{"formula": "Er₇Ni₂Te₂", "sg": "Imm2, no. 44", "xc": "DFT-r2SCAN", "interband ε2 (0.5 eV)": 42, "interband ε2 (0.75 eV)": 30, "interband ε2 (1 eV)": 26, "interband ε2 (1.25 eV)": 21, "interband ε2 (1.5 eV)": 20, "interband ε2 (2 eV)": 12}
{"formula": "C₂₀H₂₂CuN₄O₈", "sg": "P1̄, no. 2", "xc": "r2SCAN+rVV10", "energy above hull [meV/atom]": 159, "cohesive energy [eV/atom]": 4.96, "density [g/cm³]": 1.78}
{"formula": "Mn₃Al₂Si₃O₁₂ garnet", "xc": "r2SCAN+U", "volume [Å³ per atom]": 9.8, "lab value": "volume 9.79 Å³/atom (261 K, diffraction)"}
{"formula": "Ba₂Rh₃AgBi₄", "sg": "P4̄m2, no. 115", "xc": "r2SCAN+rVV10", "mean Bader charge (Ba) [e]": 1.26, "mean Bader charge (Rh) [e]": -0.70, "mean Bader charge (Ag) [e]": -0.24, "mean Bader charge (Bi) [e]": -0.04}
{"formula": "Mg₃In₂S₆", "sg": "R3, no. 146", "xc": "DFT-r2SCAN", "remark": "signs depend on the cell's orientation", "second-harmonic coefficient (d11) [pm/V]": 6.60, "second-harmonic coefficient (d33) [pm/V]": 5.53, "second-harmonic coefficient (d31) [pm/V]": -2.73, "second-harmonic coefficient (d22) [pm/V]": 0.14}
{"formula": "KBaI₂Br", "sg": "Cmcm, no. 63", "xc": "r2SCAN+rVV10", "energy above hull [meV/atom]": 85, "cohesive energy [eV/atom]": 3.52, "density [g/cm³]": 3.92, "formation energy with spin-orbit coupling [eV/atom]": -2.004}
{"formula": "SrNbNO₂", "sg": "P4mm, no. 99", "xc": "DFT-PBEsol", "volume [Å³ per atom]": 13.6}
{"formula": "Nd₂RhSi₃", "sg": "P6/mmm, no. 191", "xc": "DFT-r2SCAN", "mean phonon frequency (Nd) [cm-1]": 106, "mean phonon frequency (Rh) [cm-1]": 140, "mean phonon frequency (Si) [cm-1]": 287}
{"formula": "C15 ZrCr₂", "sg": "Fd3̄m, no. 227", "xc": "DFT-r2SCAN", "spin moment of Cr [μB]": 2.66}
{"formula": "Zr₆PdC₄", "sg": "Cmcm, no. 63", "xc": "DFT-r2SCAN", "unscreened plasma energy of free electrons [eV]": 2.71, "least unscreened plasma energy over polarisations [eV]": 1.65, "lowest plasmon [eV]": 16.07, "sunlight absorbed by an opaque piece [%]": 48, "daylight through a 10 nm film [%]": 34, "width of hyperbolic range [eV]": 0.00}
{"formula": "Fe₆₀Co₂₄P₁₆ glass", "xc": "DFT-r2SCAN", "remark": "a learned potential made the glass", "harmonic heat capacity (500 K) [J/(g K)]": 0.457, "harmonic heat capacity (600 K) [J/(g K)]": 0.462}
{"formula": "trigonal KLiSO₄", "xc": "DFT-r2SCAN", "powder d [pm/V]": 0.55, "largest d with pump and harmonic polarised alike [pm/V]": 0.74, "Miller ratio [pm/V]": 0.328}
{"formula": "Sr₃Pd₆PtB₂", "sg": "R3̄m, no. 166", "xc": "DFT-r2SCAN", "mean Bader charge (Sr) [e]": 1.34, "mean Bader charge (Pd) [e]": -0.51, "mean Bader charge (Pt) [e]": -1.11, "mean Bader charge (B) [e]": 0.09}
{"formula": "BaFe4O7", "sg": "P63/m", "case": "at 300 K", "xc": "r2SCAN+U", "lattice thermal conductivity (a) [W/(m K)]": 4.4, "lattice thermal conductivity (b) [W/(m K)]": 4.4, "lattice thermal conductivity (c) [W/(m K)]": 3.7}
{"formula": "CrCu₃", "sg": "Fm3̄m, no. 225", "xc": "AM05", "remark": "not the ground state; without LO-TO splitting", "top optical phonon [cm⁻¹]": 261}
{"formula": "HfS₂", "sg": "R3̄m, no. 166", "xc": "rVV10", "remark": "doubtful: two programs disagree under rVV10", "lattice thermal conductivity along the c axis at 300 K [W/(m K)]": 2.459}
{"formula": "Na3Hg2IrO6", "sg": "C2/m", "xc": "DFT-r2SCAN", "plasma frequency [eV]": 0.77, "rms Fermi velocity [×10⁵ m/s]": 2.78, "resistivity times mean free path [×10⁻¹⁶ Ω m²]": 254, "lowest plasma frequency [eV]": 0.03, "highest plasma frequency [eV]": 1.24, "resistivity times mean free path along best axis [×10⁻¹⁶ Ω m²]": 103}
{"formula": "Ca₃YAs₃", "sg": "P2₁3, no. 198", "xc": "DFT-r2SCAN", "mean Bader charge (Ca) [e]": 1.39, "mean Bader charge (Y) [e]": 1.76, "mean Bader charge (As) [e]": -1.98}
{"formula": "Cs₂RbCa₂F₇", "sg": "I4/mmm, no. 139", "xc": "r2SCAN+rVV10", "volume [Å³ per atom]": 19.4}
{"formula": "La2Ni9Al16", "sg": "Immm", "xc": "DFT-r2SCAN", "volume [Å³ per atom]": 14.9}
{"formula": "Ni₅CuGe₃", "sg": "P6₃/mcm, no. 193", "xc": "DFT-r2SCAN", "width of hyperbolic range [eV]": 0.00, "mean interband ε2 from 800 to 2500 nm": 27}
{"formula": "RuCoPtPd", "sg": "Pmmm, no. 47", "xc": "DFT (LDA)", "computed band gap [eV]": 0.00}
{"formula": "MnFe₃Al₄", "sg": "P4/mmm, no. 123", "xc": "DFT-r2SCAN", "states at the Fermi level per eV per atom of its element (Mn 3d)": 0.67, "states at the Fermi level per eV per atom of its element (Fe 3d)": 0.51, "states at the Fermi level per eV per atom of its element (Al 3p)": 0.17}
{"formula": "Si", "case": "O migration by the vacancy mechanism, diamond-cubic, on Si's site, paired with a vacancy of Si, charge -1, unpaired electrons: 1", "xc": "DFT-HSE06", "remark": "The program warned of excitonic_instability at the lowest form or on the highest hop, so an electronic state may not be the lowest; In HSE06 the form with 3 unpaired electrons is 0.09 eV lower, and its own barrier is 2.28 eV; this method missed its lab check", "migration barrier (in all three dimensions) [eV]": 1.78}
{"formula": "52Al₂O₃·27P₂O₅·21B₂O₃ glass", "xc": "r2SCAN+rVV10", "remark": "a learned potential made the glass", "electronic dielectric constant": 2.33, "static dielectric constant": 5.10}
{"formula": "C₇H₈Cl₃N₄ORe", "sg": "P1̄, no. 2", "xc": "r2SCAN+rVV10", "distance to the next valence band [eV]": 0.00}
{"formula": "Sr₂Mg₂Ag₄Al₃In", "sg": "Cm, no. 8", "xc": "PET-MAD-S 1.6 (machine-learned potential)", "volume [Å³ per atom]": 23.0}
{"formula": "AgFeF₄", "sg": "Pmna, no. 53", "xc": "r2SCAN+U", "energy above hull [meV/atom]": 28, "density [g/cm³]": 4.91}
{"formula": "UB2", "sg": "P6/mmm", "xc": "DFT-r2SCAN", "unscreened plasma energy of free electrons [eV]": 4.79, "least unscreened plasma energy over polarisations [eV]": 4.42, "lowest plasmon [eV]": 18.67, "plasmonic quality −ε1/ε2 at 633 nm": 0.09, "sunlight absorbed by an opaque piece [%]": 38, "daylight through a 10 nm film [%]": 14}
{"formula": "Sr₄ZnCdBi₄", "sg": "Cm, no. 8", "case": "+3.6% biaxial strain in the (001) plane, other dimensions held", "xc": "DFT-r2SCAN", "lowest optical phonon at the zone centre (negative if imaginary) [cm⁻¹]": 41.10}
{"formula": "CoPdSn₂", "sg": "P3̄m1, no. 164", "xc": "DFT-r2SCAN", "resistivity at 300 K [μΩ cm]": 11.3}
{"formula": "Mg₂ZnSSe₂", "sg": "Cmc2₁, no. 36", "xc": "DFT-PBEsol", "computed widest gap near the Fermi level [eV]": 2.360, "computed gap between filled and empty levels [eV]": 2.360}